With r2SCAN, we obtain for WP<sub>2</sub> (tungsten diphosphide) (Cmc2<sub>1</sub>, no. 36) a lattice constant a of 3.183 Å, a b-axis length of 11.17 Å, a cell parameter along the c axis of 4.991 Å, a ρ of 9.201 g/cm^3, an average nearest-neighbor distance of 2.267 Å and a shortest W–neighbor distance in the first coordination shell of 2.485 Å. As measured, it has a = 3.168, b = 11.165, c = 4.975 Å (295 K, X-ray diffraction, on the paper's own axes) and a density of 9.17 g/cm³ (MoP2 type). Calculations on C<sub>6</sub>I<sub>2</sub>N<sub>4</sub>S<sub>2</sub> (P2<sub>1</sub>/c, no. 14) (6 GPa) with HSE06+D3 yield a lattice constant a of 3.653 Å, a b-axis length of 7.141 Å, a cell parameter along the c axis of 15.62 Å, a ρ of 3.708 g/cm^3, an average nearest-neighbor distance of 1.482 Å and an average distance from the I site to the atoms in its nearest-neighbour shell of 2.035 Å. With r2SCAN, we obtain for the Au<sub>Ru</sub> defect in Co<sub>2</sub>NiRu (P4/mmm, no. 123) (25% Au-doped) a lattice constant a of 3.569 Å, a cell parameter along the c axis of 3.751 Å, a mean dopant-site bond length (CN = 12) of 2.596 Å and a change in average atomic volume of 1.955 %. With r2SCAN, we obtain for the Cr<sub>Fe</sub> defect (next to 9 Fe and 3 Ni) in Co<sub>2</sub>FeNi (P3m1, no. 156) (16.7% Cr-doped) a lattice constant a of 2.478 Å, a cell parameter along the c axis of 24.62 Å, a mean dopant-site bond length (CN = 12) of 2.516 Å and a change in average atomic volume of -0.092 %. With PBE0, we obtain for Si2ON2 (Cmc21) a lattice constant a of 8.886 Å, a b-axis length of 5.508 Å and a cell parameter along the c axis of 4.858 Å. In the lab, it shows a = 8.872, b = 5.492, c = 4.849 Å (diffraction, on the paper's own axes). Calculations on Al<sub>2</sub>Ru (I4/mmm, no. 139) with r2SCAN yield a lattice constant a of 3.122 Å, a cell parameter along the c axis of 8.437 Å, a ρ of 6.262 g/cm^3, an average nearest-neighbor distance of 2.584 Å and a mean interatomic distance between ruthenium and its 14 nearest neighbouring atoms of 2.779 Å. Measurements on Al2Ru (Fddd) find a density of 6.206 g/cm³ (X-ray). With r2SCAN, we obtain for the Al<sub>Ga</sub> defect in Co<sub>5</sub>FeGa<sub>2</sub> (I4/mmm, no. 139) (1 in every 8 substituted) a lattice constant a of 4.036 Å, a cell parameter along the c axis of 11.36 Å, a mean dopant-site bond length (CN = 8) of 2.506 Å and a change in average atomic volume of -0.174 %. Calculations on the Pb<sub>Al</sub> defect (next to 8 Al, 2 Mo and 2 Nb) in Al<sub>9</sub>MoNbTa (Fmm2, no. 42) (1 in every 27 substituted) with r2SCAN yield a lattice constant a of 5.438 Å, a b-axis length of 8.507 Å, a cell parameter along the c axis of 16.30 Å, a mean dopant-site bond length (CN = 12) of 2.899 Å and a change in average atomic volume of 1.889 %. With r2SCAN, we obtain for Sc6In2N (Fm-3m) (+1.5% biaxial strain in the (111) plane) a lattice constant a of 9.087 Å, a ρ of 4.546 g/cm^3, an average nearest-neighbor distance of 2.430 Å, a shortest Sc–neighbor distance in the first coordination shell of 2.212 Å, a maximum distance from Sc to its first-shell neighbors of 2.212 Å and a strain component in the direction normal to (111) of -0.621 %. Calculations on A15 V3Ge (Pm-3n) with r2SCAN+rVV10 yield a lattice constant a of 4.724 Å. In the lab, it shows a = 4.769 Å (beta-W type (A15), X-ray diffraction). Calculations on Pd<sub>4</sub>V<sub>5</sub>W<sub>3</sub> (I4mm, no. 107) (ordering with I4mm symmetry, 50% of pairs unlike) with r2SCAN yield a lattice constant a of 4.274 Å, a cell parameter along the c axis of 19.05 Å, a ρ of 11.76 g/cm^3 and an average nearest-neighbor distance of 2.614 Å. Calculations on B<sub>5</sub>GaN<sub>3</sub>P<sub>3</sub> (Cm, no. 8) with r2SCAN yield a lattice constant a of 11.41 Å, a b-axis length of 2.824 Å, a cell parameter along the c axis of 7.534 Å, a ρ of 3.621 g/cm^3, an average nearest-neighbor distance of 1.698 Å and an interaxial angle β in the conventional cell of 102.2 deg.